At the PET-OMAD-S (machine-learned potential) level, rhombohedral Ge3Sn (R3m) shows a frequency of the lowest Γ-point optical mode (negative values denote imaginary frequencies) of 43.10 1/cm, a mean coefficient of linear thermal expansion at T = 300 K of 6.544 ppm/K, an in-plane (⊥ c) coefficient of linear thermal expansion at 300 K of 4.956 ppm/K, a linear thermal expansion coefficient parallel to the c axis at 300 K of 9.720 ppm/K, a mode-averaged Grüneisen parameter at T = 300 K of 0.702 and a heat capacity Cp at 300 K of 94.56 J/(mol K). At the r²SCAN level, alpha-V4As3 shows a convex hull distance ΔE_hull of 23 meV per atom, an energy of cohesion of 4.51 eV atom⁻¹, a density of states at the Fermi level of 0.51 per eV per atom, a Sommerfeld constant without mass enhancement of 8.40 mJ/(mol K²) and a theoretical density of 6.62 g cm⁻³. At the PBEsol+DMFT level, trigonal V2SSe2Te (P3m1) shows a coefficient of the T-linear term in the electronic heat capacity of 34.392 mJ/(mol K²). At the r²SCAN level, tetragonal Ti2WZn (P4/mmm) shows a convex hull distance ΔE_hull of 78 meV per atom, an energy of cohesion of 4.78 eV atom⁻¹, a density of states at the Fermi level of 0.97 per eV per atom, a Sommerfeld constant without mass enhancement of 9.16 mJ/(mol K²), a theoretical density of 9.25 g cm⁻³ and an energy of formation including the spin-orbit interaction of -0.074 eV atom⁻¹. According to r²SCAN, YPt9In2 (P4/mmm) has a convex hull distance ΔE_hull of 1 meV per atom, an energy of cohesion of 5.65 eV atom⁻¹, a density of states at the Fermi level of 0.73 per eV per atom, a Sommerfeld constant without mass enhancement of 20.5 mJ/(mol K²), a theoretical density of 17.39 g cm⁻³ and an energy of formation including the spin-orbit interaction of -0.606 eV atom⁻¹. According to r²SCAN, monoclinic RbEu(NH2)3 (C2/c) has a convex hull distance ΔE_hull of 0.0 meV per atom, an energy of cohesion of 3.39 eV atom⁻¹, a density of states at the Fermi level of 0.17 per eV per atom, a Sommerfeld constant without mass enhancement of 4.4 mJ/(mol K²) and a theoretical density of 3.37 g cm⁻³. At the r²SCAN level, trigonal Ag2Sc2TiS6 (P-31m) shows a vib. entropy (50 K) of 50 J/(mol K), a vib. entropy (100 K) of 124 J/(mol K), a vib. entropy (200 K) of 257 J/(mol K), a vib. entropy (298 K) of 354 J/(mol K), a vib. entropy (600 K) of 537 J/(mol K) and a vib. entropy (1000 K) of 674 J/(mol K). At the r²SCAN level, SrRhF6 (P-1) shows a constant-volume heat capacity (Cv, 50 K) of 39.2 J/(mol K), a constant-volume heat capacity (Cv, 100 K) of 87.2 J/(mol K), a constant-volume heat capacity (Cv, 200 K) of 140.8 J/(mol K), a constant-volume heat capacity (Cv, 298 K) of 165.6 J/(mol K), a constant-volume heat capacity (Cv, 600 K) of 189.6 J/(mol K) and a constant-volume heat capacity (Cv, 1000 K) of 196.0 J/(mol K). According to PET-OMAD-S (machine-learned potential), trigonal MgSnN2 (magnesium tin nitride) (P3m1) has a frequency of the lowest Γ-point optical mode (negative values denote imaginary frequencies) of 128.7 1/cm, a mean coefficient of linear thermal expansion at T = 300 K of 5.414 ppm/K, an in-plane (⊥ c) coefficient of linear thermal expansion at 300 K of 3.789 ppm/K, a linear thermal expansion coefficient parallel to the c axis at 300 K of 8.663 ppm/K, a mode-averaged Grüneisen parameter at T = 300 K of 0.886 and a heat capacity Cp at 300 K of 74.92 J/(mol K). At the r²SCAN+rVV10 level, orthorhombic CsErCdTe3 (Cmcm) shows a constant-volume heat capacity (Cv, 50 K) of 90.0 J/(mol K), a constant-volume heat capacity (Cv, 100 K) of 128.4 J/(mol K), a constant-volume heat capacity (Cv, 200 K) of 143.4 J/(mol K), a constant-volume heat capacity (Cv, 298 K) of 147.0 J/(mol K), a constant-volume heat capacity (Cv, 600 K) of 148.8 J/(mol K) and a constant-volume heat capacity (Cv, 1000 K) of 149.4 J/(mol K). At the r²SCAN+rVV10 level, orthorhombic La3AuN (Pnma) shows a convex hull distance ΔE_hull of 0.0 meV per atom, an energy of cohesion of 5.30 eV atom⁻¹, a density of states at the Fermi level of 0.56 per eV per atom, a Sommerfeld constant without mass enhancement of 6.55 mJ/(mol K²), a theoretical density of 8.23 g cm⁻³ and an energy of formation including the spin-orbit interaction of -1.061 eV atom⁻¹. According to r²SCAN, orthorhombic W2MoMnB4 (Pmm2) has a convex hull distance ΔE_hull of 8 meV per atom, an energy of cohesion of 6.63 eV atom⁻¹, a density of states at the Fermi level of 0.30 per eV per atom, a Sommerfeld constant without mass enhancement of 5.68 mJ/(mol K²), a theoretical density of 11.74 g cm⁻³ and an energy of formation including the spin-orbit interaction of -0.426 eV atom⁻¹. At the r²SCAN level, orthorhombic Rh2VGe (Pmmn) shows a convex hull distance ΔE_hull of 57 meV per atom, an energy of cohesion of 5.34 eV atom⁻¹, a density of states at the Fermi level of 0.66 per eV per atom, a Sommerfeld constant without mass enhancement of 6.16 mJ/(mol K²) and a theoretical density of 9.98 g cm⁻³. According to PBEsol+DMFT, tetragonal Y2MnPt3Si4 (P-4m2) has a coefficient of the T-linear term in the electronic heat capacity of 18.68 mJ/(mol K²). At the r²SCAN level, Ag6Zn2Al (C2/c) shows a convex hull distance ΔE_hull of 53 meV per atom, an energy of cohesion of 2.64 eV atom⁻¹, a density of states at the Fermi level of 0.25 per eV per atom, a Sommerfeld constant without mass enhancement of 5.22 mJ/(mol K²) and a theoretical density of 9.07 g cm⁻³. At the r²SCAN level, tetragonal La2Ir3GaGe4 (P-4m2) shows a convex hull distance ΔE_hull of 79 meV per atom, an energy of cohesion of 5.52 eV atom⁻¹, a density of states at the Fermi level of 0.57 per eV per atom, a Sommerfeld constant without mass enhancement of 13.4 mJ/(mol K²), a theoretical density of 10.54 g cm⁻³ and an energy of formation including the spin-orbit interaction of -0.747 eV atom⁻¹. According to r²SCAN, tetragonal MgPd2Ag (P4/mmm) has a convex hull distance ΔE_hull of 4 meV per atom, an energy of cohesion of 3.63 eV atom⁻¹, a density of states at the Fermi level of 0.26 per eV per atom, a Sommerfeld constant without mass enhancement of 2.44 mJ/(mol K²) and a theoretical density of 9.06 g cm⁻³. According to PBEsol+DMFT, Ti3CoRh2 (P4/mmm) has a coefficient of the T-linear term in the electronic heat capacity of 24.012 mJ/(mol K²). In the lab, K (Im-3m) shows a heat capacity of 29.4 J/(mol K). According to r²SCAN, body-centered cubic potassium (K) has a constant-volume heat capacity (Cv, 50 K) of 20.6 J/(mol K), a constant-volume heat capacity (Cv, 100 K) of 23.7 J/(mol K), a constant-volume heat capacity (Cv, 200 K) of 24.6 J/(mol K), a constant-volume heat capacity (Cv, 298 K) of 24.8 J/(mol K), a constant-volume heat capacity (Cv, 600 K) of 24.9 J/(mol K) and a constant-volume heat capacity (Cv, 1000 K) of 24.9 J/(mol K). At the r²SCAN level, hexagonal Cr4GaGeC2 (P-6m2) shows a convex hull distance ΔE_hull of 3 meV per atom, an energy of cohesion of 4.56 eV atom⁻¹, a density of states at the Fermi level of 0.53 per eV per atom, a Sommerfeld constant without mass enhancement of 10.00 mJ/(mol K²) and a theoretical density of 6.54 g cm⁻³. According to PBEsol+DMFT, hexagonal MgNiP (P-6m2) has a coefficient of the T-linear term in the electronic heat capacity of 2.991 mJ/(mol K²). According to r²SCAN, hexagonal Ti4CuInN2 (P-6m2) has a convex hull distance ΔE_hull of 62 meV per atom, an energy of cohesion of 5.42 eV atom⁻¹, a density of states at the Fermi level of 0.55 per eV per atom, a Sommerfeld constant without mass enhancement of 10.32 mJ/(mol K²) and a theoretical density of 6.19 g cm⁻³. According to r²SCAN, tetragonal LaYSbO2 (I4mm) has a convex hull distance ΔE_hull of 44 meV per atom, an energy of cohesion of 6.20 eV atom⁻¹, a density of states at the Fermi level of 0.15 per eV per atom, a Sommerfeld constant without mass enhancement of 1.80 mJ/(mol K²), a theoretical density of 5.95 g cm⁻³ and an energy of formation including the spin-orbit interaction of -2.947 eV atom⁻¹. At the r²SCAN level, orthorhombic Tb2Ti3Ge4 (Pnma) shows a convex hull distance ΔE_hull of 0.0 meV per atom, a density of states at the Fermi level of 0.48 per eV per atom, a Sommerfeld constant without mass enhancement of 10.17 mJ/(mol K²), a theoretical density of 7.36 g cm⁻³ and a total magnetic moment without the 4f contribution of 2.4 μB per formula unit. At the PBEsol+DMFT at 600 K with a fixed double counting level, monoclinic TiNb2C3 (C2/m) shows a magnetic-ion contribution to the states at the poorer edge of the DMFT gap (0 if there is no gap or a wide band sets it) of 0.00 % and an electronic heat capacity coefficient by DMFT of 5.178 mJ/(mol K²). At the PBEsol+DMFT level, tetragonal CoCu3 (P4/nmm) shows a coefficient of the T-linear term in the electronic heat capacity of 26.016 mJ/(mol K²). According to r²SCAN, orthorhombic SrAg2ZnGa (Imm2) has a convex hull distance ΔE_hull of 69 meV per atom, an energy of cohesion of 2.62 eV atom⁻¹, a density of states at the Fermi level of 0.40 per eV per atom, a Sommerfeld constant without mass enhancement of 4.65 mJ/(mol K²) and a theoretical density of 6.67 g cm⁻³. As measured, Zr2Co (I4/mcm) has a Sommerfeld coefficient of 27.99 mJ/(mol K²) (at a low temperature, by calorimetry). At the PBEsol+DMFT level, tetragonal Zr2Co (I4/mmm) shows a coefficient of the T-linear term in the electronic heat capacity of 13.932 mJ/(mol K²). According to r²SCAN, harmonic, orthorhombic NbSiB (Cmcm) has an ω_upper/ω_lower of the lowest phonon gap (r2SCAN, 1 if none) of 1.08, a r2SCAN-calculated energy of zero-point motion of 68.5 meV per atom and a r2SCAN vibrational entropy at 298 K of 48.9 J/(mol K). At the r²SCAN+rVV10 level, amorphous Ta59Sr18Zr18Si5 oxide (remark: a learned potential made the glass) shows a phonon entropy Sph (T = 300 K) of 2.50 k_B per atom and a zero-point energy (ZPE) of 70.1 meV per atom. According to PBEsol+DMFT, rhombohedral Ta3Mo2 (R-3m) has a coefficient of the T-linear term in the electronic heat capacity of 9.040 mJ/(mol K²). According to r²SCAN, cubic Ta6VAl (Pm-3) has a convex hull distance ΔE_hull of 57 meV per atom, an energy of cohesion of 7.09 eV atom⁻¹, a density of states at the Fermi level of 0.93 per eV per atom, a Sommerfeld constant without mass enhancement of 17.52 mJ/(mol K²), a theoretical density of 13.98 g cm⁻³ and an energy of formation including the spin-orbit interaction of -0.090 eV atom⁻¹.